{"compound": "pyrochlore Bi2Ru2O7(111)/fcc Cu(110) interface, coincidence cell 4", "method": "r²SCAN+rVV10", "ideal work of separation [J/m2]": 1.93, "shortest nearest-neighbour distance across the interface [angstrom]": 1.88}
{"compound": "bcc W(110)/hexagonal CdS(10-10) interface", "method": "r²SCAN+rVV10", "shortest nearest-neighbour distance across the interface [angstrom]": 2.42, "interfacial dipole energy [eV]": 0.46}
{"compound": "Si4AsN3O2", "space_group": "P1, no. 1", "system": "P1 ordering, 42% unlike pairs", "method": "evGW@r²SCAN", "calculated Eg [eV]": 5.4}
{"compound": "Zn2Ru4Mn2Mo2TiSb", "space_group": "I4/mmm, no. 139", "system": "double counting: fixed, bands: pbesol, kelvin: 600", "method": "PBEsol+DMFT at 600 K with no U on the anions and a fixed double counting", "magnetic-ion share of the DMFT DOS at the gap edge where that share is smaller (0 if gapless or if a wide band sets the gap) [%]": 0.00}
{"compound": "hexagonal WSe2(0001) covered by rock-salt KH(100)", "method": "r²SCAN+rVV10 with HSE06 band edges", "valence-band offset (KH minus WSe2) [eV]": 0.166, "conduction-band offset (KH minus WSe2) [eV]": 3.26}
{"compound": "C10H15N5O6PbS2", "space_group": "P-1, no. 2", "method": "r²SCAN+rVV10", "mean atomic volume [A^3/atom]": 10}
{"compound": "TiMnMg14O16", "space_group": "Pmmm, no. 47", "method": "r²SCAN+U", "per-atom electron population of the occupied Mn(3d) states": 5.2, "occupied Mn 3d band center relative to the valence band maximum [eV]": -4.55, "per-atom electron population of the occupied Ti(3d) states": 2.7, "occupied Ti 3d band center relative to the valence band maximum [eV]": -1.88, "per-atom electron population of the occupied O(2p) states": 5.5, "occupied O 2p band center relative to the valence band maximum [eV]": -5.99}
{"compound": "Au4AgSc5", "space_group": "P4/mmm, no. 123", "method": "DFT (r2SCAN)", "elastic stiffness constant C11 [GPa]": 147, "elastic stiffness constant C12 [GPa]": 91.8, "elastic stiffness constant C13 [GPa]": 91.4, "elastic stiffness constant C33 [GPa]": 145, "elastic stiffness constant C44 [GPa]": 53.3, "elastic stiffness constant C66 [GPa]": 53.3}
{"compound": "rhombohedral MnTiO3(01-12)/HfO2(011) (Pbca) interface", "method": "r²SCAN+rVV10", "ideal work of separation [J/m2]": 1.93, "shortest nearest-neighbour distance across the interface [angstrom]": 1.90, "interfacial dipole energy [eV]": -0.23}
{"compound": "Ga6Ni4Y", "space_group": "P-6m2, no. 187", "method": "BEEF-vdW", "density of states within about 0.4 eV of the Fermi energy [states/eV per atom]": 0.387}
{"compound": "NiMnF6", "space_group": "R-3", "method": "r²SCAN+U", "formation energy [eV per atom]": -2.5}
{"compound": "film of Ru3Ag on amorphous Al2O3", "method": "r²SCAN with HSE06 band edges", "remark": "a learned potential made the glass; doubtful", "Schottky barrier Φp [eV]": 4.125}
{"compound": "FeBaCl4", "space_group": "I4122, no. 98", "method": "r²SCAN+U+rVV10", "CBM effective mass [m_e]": 40.00}
{"compound": "PdZnO3", "space_group": "R-3, no. 148", "method": "DFT (r2SCAN)", "rms atomic displacement of zinc per Cartesian direction at 0 K [angstrom]": 0.042, "rms atomic displacement of palladium per Cartesian direction at 0 K [angstrom]": 0.029, "rms atomic displacement of oxygen per Cartesian direction at 0 K [angstrom]": 0.052}
{"compound": "Co2Re5P12", "space_group": "Pnnm, no. 58", "method": "DFT (r2SCAN)", "calculated Eg [eV]": 0.0}
{"compound": "silicon ditelluride", "space_group": "I-42d, no. 122", "method": "r²SCAN+rVV10", "avg. Bader vol. (Si) [Å³]": 16.2, "avg. Bader vol. (Te) [Å³]": 41.6}
{"compound": "NaSc(SeO3)2", "space_group": "Pnma", "method": "HSE06+D3", "calculated Eg [eV]": 5.4, "measured": "optical gap 5.5 eV (298 K, UV-vis diffuse reflectance)"}
{"compound": "Ga5RuU", "space_group": "P4/mmm, no. 123", "method": "DFT (r2SCAN)", "magnitude of the U spin magnetic moment with spin-orbit coupling [Bohr magnetons]": 2.04, "magnitude of the Ru spin magnetic moment with spin-orbit coupling [Bohr magnetons]": 0.14}
{"compound": "C20H23N3O7", "space_group": "P1, no. 1", "method": "hybrid DFT (HSE06)", "calculated Eg [eV]": 2.9}
{"compound": "FeMn2Li3O6", "space_group": "C2/m, no. 12", "method": "r²SCAN+U", "hull distance [meV atom⁻¹]": 43, "density ρ [g cm⁻³]": 4.29}
{"compound": "α-calcium digermanide(10-11) surface", "system": "outermost layer Ge, subsurface Ge and Ge", "method": "DFT (r2SCAN)", "E_vac − EF [eV]": 4.5}
{"compound": "Cd2Ge2AsP3", "space_group": "C2, no. 5", "method": "DFT (r2SCAN)", "dimensionless Fröhlich hole–LO-phonon coupling strength": 0.15, "electron polaron coupling constant α": 0.086}
{"compound": "Ca5Ge2Si", "space_group": "I4/mcm, no. 140", "method": "DFT (r2SCAN)", "Ca 3d partial density of states at the Fermi level per eV per Ca atom": 0.14, "Ge 4s partial density of states at the Fermi level per eV per Ge atom": 0.001, "Ge 4p partial density of states at the Fermi level per eV per Ge atom": 0.34, "Si 3p partial density of states at the Fermi level per eV per Si atom": 0.24}
{"compound": "lanthanum dititanate pyrochlore", "system": "hole-type charge carriers", "method": "HSE06 + spin-orbit coupling", "thermoelectric power at 300 K and a carrier density of 1e+18 cm⁻³ [μV K⁻¹]": 607, "thermoelectric power at 300 K and a carrier density of 1e+19 cm⁻³ [μV K⁻¹]": 412, "thermoelectric power at 300 K and a carrier density of 1e+20 cm⁻³ [μV K⁻¹]": 242, "thermoelectric power at 300 K and a carrier density of 1e+21 cm⁻³ [μV K⁻¹]": 128}